Tl2MgGeSe4 [I-42m] by r2SCAN+rVV10 => germanium electric field gradient (Vzz) -0.54 ×10²¹ V/m², Ge quadrupolar asymmetry parameter ηQ 0.00, magnitude of CQ(Ge) 2.56 MHz, highest pure quadrupole resonance frequency of germanium 0.426 MHz, selenium electric field gradient (Vzz) 30.3 ×10²¹ V/m², Se quadrupolar asymmetry parameter ηQ 0.00
Ta₂Se [P3̄m1, No. 164] by optB86b-vdW => ρ 12.33 g/cm3, E_hull (compound itself excluded from the hull) 291 meV atom⁻¹, D(EF) 0.49 per eV per atom
Pt₂AgAu [P2/m, No. 10], -1% biaxial strain in the (001) plane by DFT (PBEsol) => DOS within ~0.2 eV of EF 0.460 states/eV per atom, average band velocity magnitude at EF 6.703 10⁵ m/s, energy difference ΔE with respect to the unstrained lattice 3.522 meV atom⁻¹, average in-plane normal stress (+ tensile, − compressive) -3.956 GPa
K₂BaCu(NO₂)₆ [Fmmm, No. 69] by r2SCAN+U => cell volume per atom 14 A^3/atom; vs observed: volume = 14.61 Å³/atom (diffraction)
S [C222₁, No. 20] by HSE06+D3(BJ) => theoretical lowest direct bandgap 2.846 eV
AgHgSBr [Pmma, No. 51] by DFT (r2SCAN) => cell length a 9.619 Å, length of lattice vector b 4.675 Å, c-axis length 9.669 Å; vs observed: a = 9.648, b = 4.661, c = 9.426 Å (on the paper's own axes)
LiLa₂AgO₂S₂ [P4̄m2, No. 115] by DFT (r2SCAN) => electron effective mass m* 0.47 mₑ
Hf4Rh3Zn [I4/mmm], (100) surface, 11.6 Å film by r2SCAN+SOC => DOS within ~0.2 eV of EF 0.594 states/eV per atom